YCo2Si2 (I4/mmm) | PBEsol | bulk modulus K: 159 GPa
CaHgZrF6 (F-43m) | r²SCAN | magnetic moment per atom: 0.00 μB per atom
ZrMoRu2P2 (101) surface (P21/m) | PET-MAD, on structures that it relaxed and DFT didn't (remark: on (101), nearest to Ru and Zr) | activation energy for dissociative chemisorption of N2(g) (ML potential energies and geometries): 0.56 eV | energy barrier for N2(ads) dissociation from a machine learning force field (MLFF), with structures optimised by the same model: 1.84 eV | transition-state energy ETS for dissociative adsorption of N2 (ML force field for both relaxation and energies): 0.56 eV | machine-learned force field (MLFF) energy of side-by-side N2 dissociation products at MLFF-optimized geometries: -0.83 eV
delafossite CuScO2 (R-3m) | HSE06 | magnetic moment per atom: 0.00 μB per atom
Be2SiC2 (P42/nmc) | r²SCAN | ρ: 2.84 g/cm^3 | cohesive energy: 5.61 eV/atom
Sr2ZrReO6 (P21/c) | r²SCAN | ρ: 6.88 g/cm^3 | cohesive energy: 6.34 eV/atom
B20 CoSi (P213), -3% biaxial strain in the (001) plane | PET-MAD-S 1.6 (machine-learned potential) | softest optical mode frequency at q = 0 (negative if unstable): 198.9 cm-1
Mg4HfSiO8 (C2/m), +2% uniaxial strain along [010], other dimensions held | SCAN | E_strain: 3.054 meV atom⁻¹ | uniaxial tensile stress (negative in compression): 5.045 GPa
GeBi3SbS7 (P3m1) | LDA | hole effective mass (harmonic mean over directions): 0.338 m₀
anti-Ruddlesden-Popper Ca4Sb2O | r²SCAN | ρ: 3.90 g/cm^3 | formation energy with respect to competing phases: -86 meV atom⁻¹ | cohesive energy: 4.18 eV/atom
Ba2YBiO6 (R-3) | G0W0 with spin-orbit coupling | calculated energy band gap: 4.31 eV
GaAlN2 (Pmc21), -2% uniaxial strain along [010] | r²SCAN | εs: 8.8
La2Fe2O3Te2 (I4/mmm) | r²SCAN | largest atomic magnetic moment: 3.20 Bohr magnetons | net magnetization: 0.00 T | energy change from FM to the most stable non-FM ordering: -24.9 meV per magnetic atom
tetragonal TlInSe2 (I4/mcm) | rev-vdW-DF2 | ρ: 7.02 g/cm^3 | formation energy with respect to competing phases: -41 meV atom⁻¹; vs experimental value: density = 7.18 g/cm³ (tetragonal, single crystal, 293 K)
Lu2O2IF (P4/nmm) | HSEsol | magnetic moment per atom: 0.00 μB per atom
Hf2SnS6 (C2/m), two-dimensional (2D) nanosheet, 1 layer | SevenNet-0+D3(BJ) (machine-learned potential) | cleaving energy: 0.37 J m-2
Ti3Mo2As4 (Cm) | r²SCAN | enthalpy of formation: -0.74 eV/atom
ZnCdTe2 (P-4m2) | PET-MAD-S 1.6 (machine-learned potential) | mean atomic volume: 31.7 Å3/atom
NiSi3As (P-3m1) | r²SCAN | magnetic moment per atom: 0.00 μB per atom
TaNb2 (I4/mmm), on the lattice of TaMo2 | MACE-MPA-0 (machine-learned potential) | Voigt–Reuss–Hill shear modulus: 38.17 GPa | E_VRH: 110.2 GPa | elastic constant C11: 417.1 GPa | elastic constant C12: 287.3 GPa | elastic constant C13: 284.3 GPa | elastic constant C33: 401.1 GPa
NaSbF6 (Fm-3m) | HSE06 | magnetic moment per atom: 0.00 μB per atom
ceria (CeO2) (Fm-3m), +2.25% biaxial strain in the (001) plane | r²SCAN | mean atomic volume: 13.8 Å3/atom; vs experimental value: unstrained CeO2 (Fm-3m): volume = 13.19 Å³/atom (295 K, diffraction)
LiInP2Se6 (P-31c) | r²SCAN+rVV10 | ρ: 4.55 g/cm^3 | formation energy with respect to competing phases: -30 meV atom⁻¹ | cohesive energy: 3.29 eV/atom
rock salt RbCl (Fm-3m) | LDA (remark: without LO-TO splitting) | highest Γ-point phonon frequency: 132 cm-1; vs experimental value: RbCl (Fm-3m): highest zone-centre phonon = 118 cm⁻¹ (film, far-infrared transmission)